Simulation summary

DFT (r2SCAN) predicts that IrMo2Rh9 (space group P-1, no. 2) has a states at Fermi level with spin-orbit coupling of 0.96 per eV per atom.
Experiment gives Ga2S3 (Cc) a band gap of 3.2 eV. DFT (r2SCAN) gives Ga2S3 (space group C2221) a theoretical band gap of 2.03 eV.
DFT (r2SCAN) predicts that V5Mo2Al2 (space group P-1) has a quadrupole coupling size (Al) of 5.60 MHz and a highest NQR line (Al) of 1.55 MHz.
r2SCAN+rVV10 with HSE06 band edges predicts that Te_Cd in CdTe2Zn (space group Cm, no. 8) (2a site at (0.24, 0, 0.74)) (remark: further charges may be stable) has a zero phonon line (hole capture at charge -2) of 1.40 eV, a relaxation energy (hole capture at charge -2) of 0.29 eV, a mean phonon energy (hole capture at charge -2) of 12 meV, a lower bound on the Huang Rhys factor (hole capture at charge -2) of 23.8, a classical barrier to nonradiative capture (hole capture at charge -2) of 1.07 eV and an emission peak if radiative (hole capture at charge -2) of 1.11 eV.
DFT (r2SCAN) gives N7NaP4 (space group C2/c, no. 15) an electron Frohlich coupling of 1.70, an electron polaron binding of 172 meV, an electron polaron mass of 1.4 m_e, a hole Frohlich coupling of 2.84 and a hole polaron binding of 293 meV.
In the lab, Ca3Fe2Si3O12 (Ia-3d) shows a bulk modulus of 159 GPa (andradite (garnet), single crystal, single-crystal X-ray diffraction). r2SCAN+D4 predicts that Ca3Fe2Si3O12 (space group Ia-3d) has a bulk modulus of 157 GPa.
DFT-PBEsol predicts that HfMgN2 (space group R-3m, no. 166) has a theoretical smallest direct gap of 2.284 eV.
DFT (r2SCAN) gives CrPd4 (space group I4/m, no. 87) a states at the Fermi level of 1.00 per eV per atom.
DFT (r2SCAN) gives SnTa4 (space group C2/m, no. 12) a states at Fermi level with spin-orbit coupling of 0.86 per eV per atom.
DFT (r2SCAN) gives Fe3S (space group I-4, no. 82) a magnetic moment of 2.10 μB per atom.
DFT-PBEsol gives BaSrEuBi2 (space group P2/m) (1 + 1 superlattice) a magnetic moment of 1.39 μB per atom.
In experiments on Sr2MgMoO6 (I4/m), the band gap is 2.7 eV (powder, diffuse reflectance). hybrid DFT (HSE06) gives Sr2MgMoO6 (space group P21/c) a theoretical band gap of 3.56 eV.
r2SCAN+rVV10 predicts that BiSn4Te3 (space group I4/mmm, no. 139) has a reflectance (450 nm) of 78 %, a reflectance (550 nm) of 73 %, a reflectance (633 nm) of 75 % and a reflectance (650 nm) of 75 %.
DFT (r2SCAN) predicts that CoHfSi2 (space group Immm, no. 71) has a reflectance (450 nm) of 47 %, a reflectance (550 nm) of 48 %, a reflectance (633 nm) of 45 % and a reflectance (650 nm) of 44 %.
hybrid DFT (HSE06) predicts that S vacancy in DyPSe3S (space group P-1) (remark: further charges may be stable; 4f levels left out) has a transition level above valence band (+1/0) of 0.69 eV and a transition level below conduction band (+1/0) of 1.43 eV.
r2SCAN+rVV10 gives C22H4F10N4O2 (space group P-1, no. 2) an electrons per atom (filled shells, N 2p) of 3.3, a band centre from the valence band top (filled shells, N 2p) of -3.81 eV, an electrons per atom (filled shells, F 2p) of 5.2 and a band centre from the valence band top (filled shells, F 2p) of -6.56 eV.
r2SCAN+rVV10 predicts that K2Ca3Br8 (space group C2/m) has an electrons per atom (filled shells, K 3p) of 6.0, a band centre from the valence band top (filled shells, K 3p) of -11.61 eV, an electrons per atom (filled shells, Br 4p) of 5.8 and a band centre from the valence band top (filled shells, Br 4p) of -0.97 eV.
DFT (r2SCAN) gives crystalline Zr3Ti on amorphous HfO2 with 4.5 O/nm² between them (remark: a learned potential made the glass) a work function of the parted electrode of 3.704 eV and a unrelaxed work of separation of 3.753 J/m².
DFT (r2SCAN) predicts that In2GaF5 (space group P4/mmm) has an energy above hull of 77 meV/atom, a cohesive energy of 3.82 eV/atom and a density of 4.41 g/cm³.
hybrid DFT (HSE06) predicts that Ge4Li3MoNb3Ru4 (space group R3m, no. 160) has a theoretical band gap of 0.69 eV.
DFT (r2SCAN) gives Nb2O9ScSr3 (space group P-3m1, no. 164) a bulk modulus of 173 GPa.
r2SCAN+rVV10 gives CaMgS2 (space group R-3m, no. 166) a magnetic moment of 0.00 μB per atom.
As measured, Br2V (P-3m1) has a formation enthalpy of -365.3 kJ/mol (298 K). r2SCAN+U+rVV10 gives Br2V (space group P-3m1, no. 164) a formation energy of -1.21 eV per atom.
DFT (r2SCAN) predicts that AgF4Li (space group C2/c, no. 15) (species: F2) has a mean energy to give off all its F2 of 5.53 eV per molecule and a mass that it can give off as F2 of 39.8 %.